Formula & Symmetry & System & Theory & Remark & Result & observed \\
\hline
Cs4CdAs2 & R-3m, no. 166 & - & BLYP+D3(BJ) & - & formation enthalpy -0.6 eV per atom & - \\
NaAgO & Cmme, no. 67 & silver-site magnesium (Mg_Ag), 1 out of 8 & DFT (r2SCAN) & - & energy of substitution -1.3 eV & - \\
Mg6CuGa & Amm2, no. 38 & - & DFT (r2SCAN) & doubtful: the k-mesh, or the interpolation on it, may be too coarse & DOS near E_F (about ±0.2 eV) 0.265 states/eV per atom & - \\
Sr2V2O7 & Cmc21, no. 36 & - & DFT (r2SCAN) & - & shortest V–O distance 1.65 angstrom; shortest Sr–O distance 2.44 angstrom & - \\
RuCo2Ni & Cm, no. 8 & - & DFT (LDA) & - & net spin moment 0.5 Bohr magnetons per atom & - \\
monoclinic Cu2GeS3 & - & - & HSEsol & - & unit cell dimension a 6.385 angstrom; lattice parameter b 11.179 angstrom; c 6.378 angstrom; unit-cell angle β 108.71 ° & a = 6.44, b = 11.32, c = 6.43 Å (on the paper's own axes) \\
BaCaOS & P63mc, no. 186 & - & PBEsol+D3(BJ) & without LO-TO splitting & highest-frequency Γ mode without LO–TO splitting 565 cm⁻¹ & - \\
BSe & Fm-3m, no. 225 & - & hybrid DFT (HSE06) & doubtful: it includes the strain energy of another functional's geometry & formation enthalpy 1.0 eV per atom & - \\